First-principles data

Sr2MgRhO6 in #87 was studied in r²SCAN, where its energy above hull equals 0.0 meV/atom, its cohesive energy equals 4.98 eV/atom and its density equals 5.45 g/cm³. Sn2TiS3Se3 in P3m1 was studied in r2SCAN+rVV10, where its volume equals 23 Å³/atom. MgPd8Zn2 in C2/m was studied in r²SCAN, where its mean Bader charge (Mg) equals 1.61 e, its mean Bader charge (Pd) equals -0.34 e and its mean Bader charge (Zn) equals 0.54 e. BaSr2AlO4F(112) surface in #140 (a half layer of Al2F2 termination above O) was studied in r²SCAN, where its outer atoms move out from slab middle (F) equals -0.12 Å and its outer atoms move out from slab middle (Al) equals -0.41 Å. Within HSE, Sr2Pd3CuBi4 in #115 (remark: doubtful: it includes the strain energy of another functional's geometry) is found to have a formation energy of -0.6 eV/atom. SrZrO3 in #167 was studied in r²SCAN, where its field gradient Vzz (Sr) equals 5.55 ×10²¹ V/m², its field gradient's asymmetry (Sr) equals 0.00, its quadrupole coupling size (Sr) equals 40.9 MHz, its highest NQR line (Sr) equals 6.82 MHz, its field gradient Vzz (Zr) equals 2.25 ×10²¹ V/m² and its field gradient's asymmetry (Zr) equals 0.00. When SrZrO3 (Pnma) is measured, the field gradient asymmetry is 0.62 (for Sr, by nuclear magnetic resonance) and the quadrupole coupling is 31.2 MHz (for Sr, for ⁸⁷Sr, by nuclear magnetic resonance). Within r2SCAN+U, CsCr2OsO6 in #63 is found to have a formation energy of -1.9 eV/atom. ordered IrAs2.875P0.125 in #6 was studied in r²SCAN, where its bulk modulus equals 145 GPa. Ca2BiCrO6 in #36 was studied in r2SCAN+U, where its elastic constant (C44) equals 37.9 GPa, its elastic constant (C55) equals 30.5 GPa and its elastic constant (C66) equals 17.1 GPa. Zr4Rh3Pt in #6 was studied in r²SCAN, where its mean Bader charge (Zr) equals 1.63 e, its mean Bader charge (Rh) equals -1.56 e and its mean Bader charge (Pt) equals -1.84 e. Within r²SCAN, NiPd2Bi4 in C2/m is found to have an elastic constant (C44) of 37.4 GPa, an elastic constant (C55) of 26.5 GPa, an elastic constant (C66) of 24.9 GPa, an elastic constant (C15) of -15.8 GPa, an elastic constant (C25) of 8.1 GPa and an elastic constant (C35) of 12.6 GPa. BaCaPdO3 in #12 was studied in r2SCAN shifted to the HSE06 gap, where its refractive index at 589 nm (along c) equals 2.15, its refractive index at 589 nm (perpendicular to the bc plane) equals 2.39 and its refractive index at 589 nm (along b) equals 2.45. Within r²SCAN, ScZr3Rh12 in #123 is found to have a colour CIELAB (L*) of 80, a colour CIELAB (a*) of 12, a colour CIELAB (b*) of 3 and a colour CIELAB (C*) of 12. Within r²SCAN, Ba5Pd2O9 in P321 is found to have a formation energy of -2.1 eV/atom. Within r²SCAN, NiPd3Se4 in P42/m is found to have a states at the Fermi level of 0.044 per eV per atom. Within r²SCAN, Cs2Pt in #194 (remark: without LO-TO splitting) is found to have a highest zone-center phonon frequency of 81 cm-1. Within r²SCAN, Y2Au5Zn5 in #47 is found to have a shear modulus of 41.9 GPa, a Young's modulus of 112 GPa, a Poisson ratio of 0.34, a density of 11.3 g/cm³, a hydrostatic bulk modulus of 115 GPa and a universal anisotropy index of 0.12. Within r2SCAN+rVV10, BaGdAuSe3 in Cmcm is found to have a quadrupole coupling size (Gd) of 161 MHz and a highest NQR line (Gd) of 83.6 MHz. Zn on Te's site in ZnTe in F-43m (in the growth that favours it most) was studied in r2SCAN+rVV10 with HSE06 band edges, where its formation energy with Fermi level at valence band top (charge -4) equals 10.96 eV. Within LDA, Fe2Pd3Ni3 in Pmmm is found to have a bulk modulus of 231 GPa. Within r2SCAN+rVV10 shifted to the HSE06 gap, CsKAuSb in P21/m is found to have a refractive index at long wavelengths of 2.70, an electronic permittivity of 7.27, a refractive index at 589 nm of 3.40, a birefringence at long wavelengths of 0.492, a birefringence at 589 nm of 1.055 and an onset of direct absorption at 1 per μm of 1.91 eV. Within r2SCAN+rVV10, LaInSe3 in Pnma is found to have a formation energy of -1.5 eV/atom. Within r2SCAN + SOC, TiFeCoNi in #47 is found to have an orbital moments (spins along b, Co) of 0.052 μB and an orbital moments (spins along b, Ni) of 0.009 μB. Within r²SCAN, PtAg7 in #225 is found to have a volume of 17 Å³/atom.